Bi-V was studied in DFT (PBE), where its density of states within about 0.4 eV of the Fermi level equals 0.678 states/eV per atom and its energy relative to the R-3m structure equals 135.3 meV/atom.

Within DFT (PBE), A15 Mo3Ga (Pm-3n) is found to have a density of states within about 0.4 eV of the Fermi level of 0.462 states/eV per atom.

Within DFT (r2SCAN), a neutral N vacancy in rock-salt HfN (Fm-3m) (32-atom cell) is found to have a density of states within about 0.4 eV of the Fermi level of 0.313 states/eV per atom.

Li2Ge5 (P4/mbm) was studied in DFT (r2SCAN) (remark: doubtful: the k-mesh, or the interpolation on it, may be too coarse), where its density of states within about 0.4 eV of the Fermi level equals 0.263 states/eV per atom.

Within DFT (r2SCAN), the Si_P defect (next to 6 Nb) in Nb2Ta2AsP3 (Pmm2) (Si doping level: 16.7%) (remark: doubtful) is found to have a density of states within about 0.4 eV of the Fermi level of 0.303 states/eV per atom.

AgFe3 (Pm-3m) was studied in AM05, where its density of states within about 0.4 eV of the Fermi level equals 0.975 states/eV per atom, its spin polarisation near the Fermi level equals -55.14 % and its largest spin moment on one atom equals 2.558 μB.

CdMg2 (Cmcm) was studied in LAK, where its density of states within about 0.4 eV of the Fermi level equals 0.252 states/eV per atom.

Experiment gives TaC (Fm-3m) a plasma energy of 7.9 eV (fit to optical phase data). rock salt TaC (Fm-3m) was studied in DFT (PBE), where its density of states within about 0.4 eV of the Fermi level equals 0.319 states/eV per atom, its Drude plasma energy (mean over directions) equals 8.152 eV and its resistivity times mean free path, ρλ (mean over directions) equals 7.075 10⁻¹⁶ Ω m².

Within DFT (PBE), Ru2Br3I3 (Amm2) is found to have a density of states within about 0.4 eV of the Fermi level of 0.657 states/eV per atom.

Within DFT (PBE), the Mg_In defect in In2Pt (Fm-3m) (Mg doping level: 6.25%) is found to have a density of states within about 0.4 eV of the Fermi level of 0.403 states/eV per atom.

Within DFT (PBEsol), the Fe_Co defect (site 3 of 3) in Co4WTa (P-6m2) (Fe doping level: 4.17%) is found to have a density of states within about 0.4 eV of the Fermi level of 1.426 states/eV per atom, a spin polarisation near the Fermi level of -0.95 %, a net spin moment of the cell of 3.188 μB and a largest spin moment on one atom of 1.227 μB.

Within DFT (r2SCAN), Al3Hf (Fmmm) is found to have a density of states within about 0.4 eV of the Fermi level of 0.305 states/eV per atom.

WNb (Pm-3m) was studied in rSCAN, where its density of states within about 0.4 eV of the Fermi level equals 0.605 states/eV per atom.

Within DFT (LDA), ScMg3 (Imm2) is found to have a density of states within about 0.4 eV of the Fermi level of 0.922 states/eV per atom.

LaFe4P12 (Im-3) (+1% biaxial strain in the (001) plane, other dimensions held) was studied in DFT (PBEsol) (remark: doubtful), where its density of states within about 0.4 eV of the Fermi level equals 0.297 states/eV per atom.

Hf2TaWC3 (R3m) was studied in DFT (r2SCAN), where its density of states within about 0.4 eV of the Fermi level equals 0.435 states/eV per atom.

Within DFT (LDA), Se substituting for Sb (site 2 of 2) in Ga2AsSb (R3m) (1 in 8) is found to have a density of states within about 0.4 eV of the Fermi level of 0.125 states/eV per atom.

P substituting for S (next to 3 Nb) in TaNbSeSTe2 (P3m1) (1 in 6) was studied in r²SCAN+D3(BJ), where its density of states within about 0.4 eV of the Fermi level equals 0.676 states/eV per atom.

Measurements on Pd (Fm-3m) find a shear modulus of 44 GPa (ultrasonic pulse-echo overlap), a Young's modulus of 112 GPa, a C11 of 234.1 GPa (fcc, 0 K), a C12 of 176.04 GPa (fcc, single crystal, 300 K, adiabatic) and a C44 of 71.7 GPa (single crystal, 300 K, adiabatic). Pd was studied in DFT (PBEsol), where its density of states within about 0.4 eV of the Fermi level equals 1.766 states/eV per atom, its shear modulus (Hill average) equals 51.66 GPa, its Young's modulus (Hill average) equals 143.0 GPa, its elastic constant C11 equals 243.7 GPa, its elastic constant C12 equals 186.7 GPa and its elastic constant C44 equals 76.86 GPa.

In experiments on Ag (Fm-3m), the shear modulus is 30.3 GPa (fcc), the Young's modulus is 79 GPa (fcc), the C11 is 124 GPa (A1, single crystal, 298 K, adiabatic), the C12 is 93 GPa (single crystal, 300 K) and the C44 is 46.4 GPa (single crystal, 300 K, ultrasonic pulse-echo). Ag was studied in DFT (PBEsol), where its density of states within about 0.4 eV of the Fermi level equals 0.292 states/eV per atom, its shear modulus (Hill average) equals 35.11 GPa, its Young's modulus (Hill average) equals 95.84 GPa, its elastic constant C11 equals 143.4 GPa, its elastic constant C12 equals 105.7 GPa and its elastic constant C44 equals 53.09 GPa.

Within RPBE, Al6TiTa (Cmmm) is found to have a density of states within about 0.4 eV of the Fermi level of 0.315 states/eV per atom and an energy of mixing from TiAl3 and TaAl3 in the I4/mmm structure of -7.445 meV/atom.

Within DFT (PBEsol), ScTi3N4 (Pm-3m) is found to have a density of states within about 0.4 eV of the Fermi level of 0.361 states/eV per atom, a shear modulus (Hill average) of 195.7 GPa, a Young's modulus (Hill average) of 474.7 GPa, a highest zone-centre vibration of the computed cell of 643.1 cm⁻¹, an energy of mixing from TiN and ScN in the Fm-3m structure of 22.39 meV/atom and a Poisson's ratio (Hill average) of 0.213.

The Ga_B defect in hexagonal HfB2 (1/16 substitution) was studied in DFT (r2SCAN), where its density of states within about 0.4 eV of the Fermi level equals 0.100 states/eV per atom.

Ag2Mg2SbAs (P-4m2) was studied in DFT (PBEsol), where its density of states within about 0.4 eV of the Fermi level equals 0.145 states/eV per atom, its shear modulus (Hill average) equals 14.92 GPa, its Young's modulus (Hill average) equals 41.83 GPa, its highest zone-centre vibration of the computed cell equals 232.6 cm⁻¹, its energy of mixing from MgAgSb and MgAgAs in the F-43m structure equals 11.86 meV/atom and its Poisson's ratio (Hill average) equals 0.402.

Within PBE+D3, Al is found to have a density of states within about 0.4 eV of the Fermi level of 0.388 states/eV per atom.

Within DFT (LDA), ScPd (Pm-3m) is found to have a density of states within about 0.4 eV of the Fermi level of 0.718 states/eV per atom.

Ni4CoTi3Si4 (Pm) was studied in DFT (PBEsol), where its density of states within about 0.4 eV of the Fermi level equals 0.735 states/eV per atom.

Zr2CN (P4/mmm) (1 + 1 superlattice) was studied in DFT (r2SCAN), where its density of states within about 0.4 eV of the Fermi level equals 0.240 states/eV per atom, its Drude plasma energy (mean over directions) equals 6.177 eV, its Drude plasma energy (in the basal plane) equals 6.037 eV, its Drude plasma energy (along c) equals 6.449 eV, its resistivity times mean free path, ρλ (mean over directions) equals 11.55 10⁻¹⁶ Ω m² and its resistivity times mean free path, ρλ (in the basal plane) equals 11.93 10⁻¹⁶ Ω m².

NiFeB2 (Pmn21) was studied in DFT (PBE), where its density of states within about 0.4 eV of the Fermi level equals 0.488 states/eV per atom.

A nanosheet of Sn2GeTeSe5 was studied in DFT (PBEsol), where its density of states within about 0.4 eV of the Fermi level equals 0.238 states/eV per atom and its energy of mixing from Sn2GeSe6 and Sn2GeTe6 as such sheets equals 10.71 meV/atom.

Cd substituting for Sn (3-fold site) in Sn4As3 (R-3m) (1 in 16) was studied in DFT (PBE) (remark: doubtful: the average over energy may be far from the value at the Fermi level itself, and can even change the other way), where its density of states within about 0.4 eV of the Fermi level equals 0.369 states/eV per atom.

Within DFT (PBEsol), OsSe2 (Pa-3) (remark: doubtful) is found to have a density of states within about 0.4 eV of the Fermi level of 0.084 states/eV per atom.